| formula | symmetry | system | theory | cell volume per atom [Å³/atom] | lab value |
|---|---|---|---|---|---|
| Sr$_3$EuIrO$_6$ | R$\bar{3}$c | - | DFT (r2SCAN) | 14.5 | - |
| Zr$_6$RhPt | I4/mmm | - | DFT (r2SCAN) | 20.5 | - |
| CuBSSe | I$\bar{4}$2d | chemically disordered alloy | DFT (r2SCAN) | 15.4 | - |
| LaTe$_3$ (lanthanum tritelluride) | Cmcm | - | BEEF-vdW | 33.8 | - |
| SrAu$_4$S$_3$ | C2/m | - | DFT (r2SCAN) | 25.1 | - |
| WSe$_3$ (tungsten triselenide) | Pm$\bar{3}$m | - | PET-OMAD-S (machine-learned potential) | 29.1 | - |
| SrLaN$_4$ | C2 | - | DFT (r2SCAN) | 14.9 | - |
| RuCoAg$_2$Al$_6$ | P3m1 | (10$\bar{1}$0) biaxial strain, ε = -3.6% | DFT (r2SCAN) | 15.2 | - |
| Ga2AlN2As | P3m1 | - | DFT (r2SCAN) | 14.3 | - |
| Li$_2$AuH$_5$ | I4mm | - | DFT (PBEsol) | 9.2 | - |
| Sc$_5$SeP$_4$ | R$\bar{3}$m | - | MACE-MPA-0 (machine-learned potential) | 19.1 | - |
| cristobalite-type BPO4 | I-4 | - | HSE06+D3 | 10.3 | volume 10.38 Å³/atom (diffraction) |
| PaBO$_4$ | I4$_1$/amd | - | DFT (r2SCAN) | 10.9 | - |
| Sr$_2$Ag$_4$ZnIn$_3$ | P$\bar{4}$m2 | - | DFT (r2SCAN) | 24.6 | - |
| TiPtGeSi | Pm | - | SevenNet-0 (machine-learned potential) | 16.4 | - |
| Yb$_7$Co$_4$InGe$_{12}$ | P4/m | - | DFT (r2SCAN) | 18.5 | volume 18.33 Å³/atom (293 K, diffraction) |
| Mg$_4$Ta$_2$O$_9$ | P$\bar{3}$c1 | P$\bar{3}$c1 atomic arrangement with 17% mixed pairs | MACE-MPA-0 (machine-learned potential) | 12.0 | Mg4Ta2O9 (P-3c1): volume 10.82 Å³/atom (diffraction) |
| YMgCu$_4$ | F$\bar{4}$3m | - | DFT (r2SCAN) | 15.3 | - |
| NaCuC2 | P4/mmm | +1% uniaxial strain along [100] | DFT (PBEsol) | 17.1 | - |
| CrNi$_4$ | I4/m | - | DFT (r2SCAN) | 10.8 | - |
| BiSbTe$_3$ | P2/m | - | r2SCAN+rVV10 | 34.0 | - |
| SrBiBS$_4$ | C2/m | (100) biaxial strain, ε = +1.2% | DFT (PBEsol) | 22.6 | - |
| RuAsP | P2/m | - | DFT (r2SCAN) | 15.7 | - |
| CuAl | Cmcm | - | SG4 | 13.3 | CuAl (C2/m): volume 14.03 Å³/atom (diffraction) |
| PuIF | P4/nmm | - | r2SCAN+rVV10 | 23.9 | - |
| Rb2PbCeSe4 | P2/m | - | r2SCAN+rVV10 | 32.3 | - |
| LaMg$_4$Cu | Pmma | - | DFT (r2SCAN) | 23.4 | - |
| Y3O4Br | Cmcm | - | DFT (r2SCAN) | 17.3 | - |
| LiTlFeCl5 | C2/c | - | r2SCAN+U+rVV10 | 26.2 | - |
| defect chalcopyrite CdIn2Se4 | I-4 | - | r2SCAN+rVV10 | 28.6 | - |
| AgCu(SO$_4$)$_2$ | C2/m | - | DFT (r2SCAN) | 12.1 | - |
| Sr$_3$Ca$_2$Al$_9$ | R$\bar{3}$m | - | DFT (r2SCAN) | 24.1 | - |